DFT results

| Compound | Symmetry | Case | Method | Remark | Result | experimental value |
|---|---|---|---|---|---|---|
| tetragonal CsHf2InO6 | P4/mmm | at 3 GPa | HSE06@PBE | - | calculated bandgap energy 1.35 eV | - |
| α-Sn | Fd-3m | [111] axis strained uniaxially by -2% | r2SCAN meta-GGA | - | minimum optical phonon frequency ω_min at the Γ point (imaginary modes negative) 191.1 cm⁻¹ | - |
| orthorhombic BeCsF3 | Pnma | - | r2SCAN meta-GGA | - | crystal density 3.62 g/cm3; decomposition energy ΔEd (compound minus competing phases) -1 meV per atom; energy of cohesion 4.81 eV/atom | - |
| tetragonal KS4TaTl2 | I-42m | - | G0W0 with spin-orbit coupling | - | calculated bandgap energy 3.39 eV | - |
| trigonal As3Bi4K3 | P-3 | - | DFT (PBE) | - | ΔEf -0.26 eV/atom | - |
| rhombohedral BaO3Ti | R3m | - | DFT (PBEsol) | doubtful | harmonic mean of the directional hole effective masses 1.194 m_0 | - |
| monoclinic NaPS3 | P21 | - | HSE06 hybrid DFT | - | calculated min. direct gap 4.12 eV; crystal density 2.02 g/cm3 | - |
| GaMn | - | (101)-oriented slab, roughly 9 Å in thickness, a {111} face of the cubic parent, outermost gallium substituted with mercury | DFT (PBE) | - | magnetization M 1.55 μ_B/atom | - |
| trigonal La2O2Se | P-3m1 | - | DFT (PBEsol) | - | volume 20.1 Å3/atom | volume = 20.44 Å³/atom (diffraction) |
| orthorhombic B3Ni4 | Pnma | - | r2SCAN meta-GGA | - | crystal density 7.72 g/cm3; decomposition energy ΔEd (compound minus competing phases) -19 meV per atom; energy of cohesion 5.57 eV/atom; N(EF) 0.40 per eV per atom | density = 7.55 g/cm³ (o-B3Ni4, orthorhombic) |
| orthorhombic GaInN4Sc2 | Cmmm | - | DFT (PBEsol) | - | ΔEf -0.99 eV/atom | - |
| Zn7Ga2H2Te9 | Amm2 | - | r²SCAN with spin-orbit coupling | - | valley splitting Δv of the valence band edge at the r²SCAN level 0.000 meV | - |